{"formula": "LaSr2Si4", "sg": "Immm", "xc": "DFT-r2SCAN", "interband ε_2 averaged over 800–2500 nm": 24}
{"formula": "cubic CoSi2 (110)/fcc Cu (110) interface, lattice match 4", "xc": "r2SCAN+rVV10", "interfacial work of separation [J m⁻²]": 3.06, "minimum interfacial distance [Å]": 2.20, "contact potential difference Φ(CoSi2) − Φ(Cu) [eV]": 0.477}
{"formula": "SnIn3Rh2Ca2", "sg": "Cm", "xc": "DFT-r2SCAN", "Rh 4d orbital occupancy per atom": 8.6, "centroid of the occupied Rh 4d PDOS (E_F = 0) [eV]": -2.12, "In 5s orbital occupancy per atom": 1.2, "centroid of the occupied In 5s PDOS (E_F = 0) [eV]": -5.74, "In 5p orbital occupancy per atom": 2.3, "centroid of the occupied In 5p PDOS (E_F = 0) [eV]": -2.69}
{"formula": "ZnZr6O", "sg": "P-1", "xc": "DFT-r2SCAN", "shear modulus [GPa]": 52, "elastic modulus (E) [GPa]": 135}
{"formula": "(1 1 1) PdCs2I4 surface", "sg": "P4/mmm", "xc": "r2SCAN+rVV10", "γ_surf [J m⁻²]": 0.2}
{"formula": "CuRh2Mg3", "sg": "Cmmm", "case": "compare: elements", "xc": "DFT (LDA)", "volume in the local-density approximation [A^3/atom]": 14.12, "LDA formation energy [eV/atom]": -0.369}
{"formula": "PdK2BrF3", "sg": "Amm2", "xc": "r2SCAN shifted to the HSE06 gap", "calculated absorption threshold measured from the band-gap energy [eV]": 0.74, "α_dir(589 nm) [per μm]": 0.00, "ideal solar cell efficiency η (thickness L = 0.5 μm, direct absorption) [%]": 2.3}
{"formula": "Ca3AuSn3Ge2", "sg": "P31m", "case": "neutral Ge vacancy, 27-atom cell, from the pure elements", "xc": "DFT-HSE06", "remark": "doubtful: it includes the strain energy of another functional's geometry", "defect formation energy [eV]": 0.5}
{"formula": "RuTi2", "sg": "Cmcm", "xc": "DFT-PBEsol", "ΔH_f [eV/atom]": -0.5}
{"formula": "(1 1 0) InAgPdHf surface", "sg": "F-43m", "case": "9.3 Å slab", "xc": "DFT-PBEsol", "vacuum work function [eV]": 4.5}
{"formula": "LiMgPdSn-type SnCoFeTi", "case": "double counting: fixed, bands: r2scan, kelvin: 600", "xc": "r2SCAN+DMFT at 600 K with a fixed double counting, paramagnetic", "calculated paramagnetic-phase band gap from dynamical mean-field theory [eV]": 0.0, "maximum persistent local magnetic moment along one axis in the paramagnetic state (DMFT) [μB]": 0.90, "largest DMFT instantaneous local moment m_inst along the spin quantisation axis [μB]": 1.82}
{"formula": "ordered Bi2W0.5Mo0.5O6", "sg": "P2_1", "xc": "DFT-HSE06", "calculated smallest direct gap [eV]": 3.24, "measured": "Bi2W0.5Mo0.5O6 (alloy, Pca21): band gap = 2.59 eV (diffuse reflectance)"}